First-principles data

compound & space group & case & functional & result & experiment \\
\hline
YOS & Cmce & at 600 K & r2SCAN meta-GGA & median speed of the phonons responsible for heat conduction along the easiest heat-flow direction 2.8 km/s; median phonon scattering time for heat-carrying modes in the direction of best heat conduction 1.1 ps & - \\
Ba3Al2As4 & Pnma & - & r2SCAN+rVV10 & bulk modulus B 43 GPa & - \\
tetragonal Mn$_4$RuSiB$_2$ & I4/mcm & (310) surface plane & r2SCAN meta-GGA & surface energy 2.32 J m⁻² & - \\
monoclinic YV$_3$O$_6$ & C2/m & - & r2SCAN meta-GGA & atomic volume 11.8 Å³/atom & - \\
SiO$_2$(001) (I$\bar{4}$2d) covered by Ba$_2$ZrO$_4$(001) & - & - & r2SCAN+rVV10 & d$_{min}$ (film–substrate) 1.59 Å & - \\
CrTa2Te6 & C2/m & - & r2SCAN+rVV10 & total magnetic moment per atom 0.00 Bohr magnetons per atom & - \\
struvite-(K) (KMgPO$_4$·6H$_2$O) & - & - & r2SCAN+rVV10 & atomic volume 9.2 Å³/atom & volume = 9.47 Å³/atom (diffraction) \\
triclinic C$_{20}$H$_{26}$N$_4$NiO$_8$ & P$\bar{1}$ & - & r2SCAN+rVV10 & E(VB) − E(VB−1) 0.34 eV & - \\